Task: estimate the r²SCAN result for CoNiRh (Imm2).
Answer: shortest Co–Ni distance 2.54 Å and shortest Ni–Rh distance 2.54 Å

Q: What does r²SCAN give for CaPd₂Al₃ (P6/mmm)?
A: The average Ca Bader charge is 1.40 e, the average Pd Bader charge is -2.42 e and the average Al Bader charge is 1.15 e.

Q: What does r²SCAN give for Na₆PbO₅ (I4mm)?
A: The effective mass of electrons is 0.39 m₀.

Q: What does r²SCAN give for ordered Mg₀.₂Zn₀.₈Se₀.₂Te₀.₈ (R3m) (at 4 GPa)?
A: The length of lattice vector a is 4.201 Å, the c-axis lattice parameter is 51.84 Å, the volumetric mass density is 5.501 g cm⁻³, the average distance from each atom to its closest neighbor is 2.548 Å, the distance from tellurium to the closest atom in its first coordination shell is 2.579 Å and the longest Te–X distance (X = first-shell neighbor) is 2.719 Å.

Task: estimate the r²SCAN result for Au₆AlGe (I4/mmm).
Answer: mean atoms-in-molecules (AIM) basin volume for Au 19.6 Å³, mean atoms-in-molecules (AIM) basin volume for Al 7.8 Å³ and mean atoms-in-molecules (AIM) basin volume for Ge 14.9 Å³

Q: What does r2SCAN+rVV10 give for a P2₁/c Pd₇Se₂(001)/Fd-3m Ge(110) junction (remark: this method failed a lab check: work of separation)?
A: The work of interfacial separation is 2.45 J m⁻².

Q: What does MACE-MPA-0 (machine-learned potential) give for K₆OTe₂ (Fm-3m)?
A: The E_form is -1.03 eV/atom.

Q: What does r2SCAN with HSE06 band edges give for As on O's site in monoclinic HfO2 (P21/c) (site 4e at 0.43 0.17 0.66, in the growth that favours it most) (remark: further charges may be stable)?
A: The formation energy with the Fermi level at midgap is 4.21 eV.

Q: What does r²SCAN give for NaRu(CO₃)₂ (R-3)?
A: The shortest C–O distance is 1.29 Å, the shortest Ru–O distance is 2.06 Å and the shortest Na–O distance is 2.35 Å.

Q: What does r²SCAN give for Y₂Ni₃ZnSi₄ (P-4m2)?
A: The 4d-projected local density of states at the Fermi level per eV per yttrium atom is 0.41, the 3d-projected local density of states at the Fermi level per eV per nickel atom is 0.32, the 3d-projected local density of states at the Fermi level per eV per zinc atom is 0.015 and the 3p-projected local density of states at the Fermi level per eV per silicon atom is 0.23.

Q: What does GGA-PBEsol give for Ti2W5 (C2/m)?
A: The lowest optical-branch frequency at the BZ center (negative for an imaginary mode) is 114.1 cm^-1.

Task: estimate the HSE result for the point defect Li_Zn in CaZnO₂ (Pna2₁).
Answer: trap level E_t − E_v (+/-) 0.93 eV and trap depth E_c − E_t (+/-) 2.92 eV

Task: estimate the r²SCAN result for IrSi₃As₃ (P2₁).
Answer: elastic shear modulus 78.9 GPa and E 193 GPa

Task: estimate the r2SCAN+rVV10 result for Sr7Sn3O2 (Cmmm).
Answer: interfacial adhesion work W_adh with Al(111) at the r²SCAN+rVV10 level 1.44 J m⁻²

Task: estimate the GGA-PBEsol result for cadmium silicon diphosphide (I-42d).
Answer: V/N 20.9 Å³/atom

Task: estimate the r²SCAN result for Na4(AsO4)(OH) (Pnma) (remark: without LO-TO splitting).
Answer: top zone-centre optical mode 3775 cm^-1

Q: What does non-SCC DFTB (tight binding) give for orthorhombic tridymite (silicon(IV) oxide) (C222₁)?
A: The V/N is 13.9 Å³/atom.
As measured, it has a volume of 15.08 Å³/atom (diffraction).

Q: What does r²SCAN give for melt-quenched amorphous iron-silicon-boron (69 at.% Fe, 17 at.% Si and 14 at.% B) (remark: a learned potential made the glass)?
A: The harmonic c_V at 500 K is 0.525 J g⁻¹ K⁻¹ and the harmonic c_V at 600 K is 0.534 J g⁻¹ K⁻¹.

Task: estimate the r²SCAN result for the neutral point defect Vac_O in Ti₃CO₂ (Fddd) (O-rich).
Answer: energy of formation 4.91 eV

Task: estimate the r2SCAN+rVV10 result for C₁₁H₁₈Cl₃N₃O₃ (Pc).
Answer: E_hull 241 meV per atom, E_coh 4.39 eV/atom and volumetric mass density 1.57 g cm⁻³

Q: What does r²SCAN give for MnNi₅Al₄ (P4/mmm)?
A: The real relative permittivity (n² − k²) at 633 nm is -1.5 and the imaginary part of the relative permittivity at 633 nm is 9.0.

Q: What does r²SCAN give for CaNiAgGe₂ (I-4m2)?
A: The ε″ (interband, 0.5 eV) is 43, the ε″ (interband, 0.75 eV) is 25, the ε″ (interband, 1 eV) is 15, the ε″ (interband, 1.25 eV) is 11, the ε″ (interband, 1.5 eV) is 9.9 and the ε″ (interband, 2 eV) is 8.5.

Task: estimate the r2SCAN+rVV10 result for YPSe₄ (P-1).
Answer: elastic shear modulus 11 GPa and E 29 GPa

Q: What does r²SCAN give for Y₂PtCu (Pmn2₁)?
A: The absorption cross section per particle volume (C_abs/V) for a small sphere immersed in water, 400 to 700 nm is 23 μm²/μm³ and the absorption cross section per particle volume (C_abs/V) for a small sphere immersed in water, 700 to 1350 nm is 5.8 μm²/μm³.

Q: What does r2SCAN+rVV10 with HSE06 band edges give for the point defect O_Te in ScSiTe₃ (P-31m) (in the growth that favours it most)?
A: The defect formation energy at the valence band maximum (q = 0) is 1.57 eV, the defect formation energy at the valence band maximum (q = -1) is 3.42 eV and the defect formation energy at the valence band maximum (q = -2) is 4.64 eV.

Q: What does r²SCAN give for Sc₂Zr₂GeSi₂Se (Cmcm)?
A: The elastic shear modulus is 73 GPa and the E is 180 GPa.

Q: What does r2SCAN + spin-orbit coupling give for conduction-band electrons in Sr₂Sb₂O₂Se₃ (C2/m) (remark: The undoped crystal's own electrons and holes change the coefficient by 10 μV/K or more up to 10¹⁸ per cm³ at 900 K, and the second set's often at heavier doping and lower temperature too. Those values hang on the gap, and on giving electrons and holes the same relaxation time. r2SCAN usually makes a gap too narrow. HSE06 gives these bands a gap of 1.12 eV)?
A: The absolute Seebeck coefficient S(T = 600 K) at doping level N = 1e+18 cm⁻³ is -595 μV/K, the absolute Seebeck coefficient S(T = 600 K) at doping level N = 1e+19 cm⁻³ is -398 μV/K, the absolute Seebeck coefficient S(T = 600 K) at doping level N = 1e+20 cm⁻³ is -214 μV/K and the absolute Seebeck coefficient S(T = 600 K) at doping level N = 1e+21 cm⁻³ is -80 μV/K.

Q: What does LDA give for NaAu3ZrTe4 (P-42m) (-3.6% biaxial strain in the (100) plane, other dimensions held)?
A: The hole effective mass (harmonic mean over directions) is 0.565 m₀.

Task: estimate the r²SCAN result for Zr₂Ni₂Sn (Cmmm).
Answer: minimum Ni–Ni interatomic distance 2.45 Å, shortest Ni–Sn distance 2.58 Å and shortest Zr–Ni distance 2.70 Å

Q: What does HSE06 + spin-orbit coupling give for hole-type charge carriers in LaSi₃N₅ (P2₁2₁2₁)?
A: The maximum power factor divided by relaxation time at 300 K is 8.9 ×10¹⁰ W/(m K² s), the maximum power factor divided by relaxation time at 600 K is 16 ×10¹⁰ W/(m K² s) and the maximum power factor divided by relaxation time at 900 K is 17 ×10¹⁰ W/(m K² s).

Q: What does r2SCAN+U+rVV10 give for K₃Na₃MnI₈ (R-3m)?
A: The magnitude of C_Q(Na) is 0.440 MHz, the highest nuclear quadrupole resonance frequency of sodium is 0.227 MHz, the principal EFG component V_zz at the Mn site is 0.27 ×10²¹ V/m², the asymmetry parameter η of the Mn EFG tensor is 0.00, the magnitude of C_Q(Mn) is 2.15 MHz and the highest nuclear quadrupole resonance frequency of manganese is 0.645 MHz.

Q: What does r²SCAN give for TaCo₂B (P2₁/c)?
A: The Fermi-level density of states g(E_F) in the presence of SOC is 0.34 per eV per atom and the binding energy per atom relative to free atoms (SOC included) is 6.18 eV/atom.